DFT results

crystal, symmetry, system, functional, remark, result, lab value
Pb3Sn2SeTe4, I4/mmm, "(110) surface, 9.5 Å film", r2SCAN+rVV10, -, surface EA 3.78 eV, -
Sr₂ScO₃F, P4/nmm, "(001) facet, F termination above Sr, from the bulk band edges", DFT-r2SCAN, -, surface EA -0.10 eV, -
Rb2CdZn2S4, C2/m, "(010) surface, 7.7 Å film", DFT-HSE06, -, surface EA 2.82 eV, -
SrAuP, Cmc2₁, "(010) facet, 11.5 Å film", DFT-r2SCAN, -, surface EA 3.68 eV, -
CsFeBP₃O₁₁, Pnma, "(001) facet, 2 O termination above O, from the bulk band edges", DFT-HSE06, -, surface EA 4.87 eV, -
Na₂LiBe₂F₇, P4̄2₁m, "(110) facet, BeF termination above 2 F, from the bulk band edges", DFT-r2SCAN, -, surface EA 0.60 eV, -
GdTa3O9, P21/m, "(10-2) surface, ending in 2 O over 2 O and O, from the bulk band edges", DFT-HSE06, -, surface EA 3.76 eV, -
Lu₂ZnO₄, C2/m, "(311) facet, 2 Lu termination above ZnO₄, from the bulk band edges", DFT-r2SCAN, -, surface EA 2.07 eV, -
Ca₂BiO₄, Fd3̄m, "(311) facet, O (out of 4 O) termination above half a plane of Ca, 3 O (out of 4 O) and Bi, from the bulk band edges", DFT-r2SCAN, -, surface EA 4.06 eV, -
hexagonal LaBr3, P63/m, "(0001) surface, 20.0 Å film", sX-LDA, -, surface EA 3.10 eV, -
Cu2CdSiSeS3, Cm, "(001) surface, ending in half a plane of Cu over 2 S, from the bulk band edges", DFT-HSE06, -, surface EA 3.59 eV, -
Gd₂(C₃H₂O₆)₃·6H₂O, R32, "(011̄2) facet, O (out of HO) termination above C, H (out of HO) and CHO, from the bulk band edges", r2SCAN+rVV10, -, surface EA 2.97 eV, -
Bi₂STeI₂, -, isolated sheet, BLYP, doubtful, EA 4.47 eV, -
C₂₀H₂₄N₂O₁₄Rb₂, P1̄, "(010) facet, H termination above 2 H, from the bulk band edges", r2SCAN+rVV10, -, surface EA 4.32 eV, -
monoclinic YAM, -, "(011) facet, half a plane of O termination above half a plane of O and Al, from the bulk band edges", DFT-HSE06, -, surface EA 1.24 eV, -
stannite Cu₂CdGeTe₄, -, "(110) facet, Te termination above 2 Cu, from the bulk band edges", r2SCAN+rVV10, -, surface EA 5.06 eV, -
post-perovskite ferric oxide, Cmcm, "(001) facet, half a plane of FeO termination above O, from the bulk band edges", DFT-HSE06, -, surface EA 4.60 eV, "Fe2O3 (α, R-3c): surface electron affinity = 4.5 eV"
scheelite-type HfSiO4, I41/a, "(110) surface, ending in 2 O over HfSi, from the bulk band edges", DFT-r2SCAN, -, surface EA 2.42 eV, -
LiSrP, P6₃/mmc, "(0001) facet, half a plane of LiP termination above Sr, from the bulk band edges", DFT-r2SCAN, -, surface EA 2.32 eV, -
Ruddlesden–Popper NaLaTiO₄, -, "(102) facet, Na termination above O, from the bulk band edges", DFT-r2SCAN, -, surface EA 2.39 eV, -
wadsleyite (Mg2SiO4), Imma, "(010) surface, ending in half a plane of Mg over O, from the bulk band edges", DFT-r2SCAN, -, surface EA 0.29 eV, -
Sr₃CuRhO₆, C2/c, "(001) facet, Sr termination above O, from the bulk band edges", DFT-HSE06, -, surface EA 2.95 eV, -
Ti3TaO8, P2, "(001) surface, ending in 2 O over Ti, Ti, 2 O, 2 O and Ta, from the bulk band edges", DFT-HSE06, -, surface EA 3.54 eV, -
ZrSe₂ (zirconium diselenide), R3̄m, "isolated sheet, 3 layers", HSE06+D3, -, surface EA 5.13 eV, "ZrSe2 (P-3m1): surface electron affinity = 5.02 eV ((001) face, photoemission threshold minus known band gap)"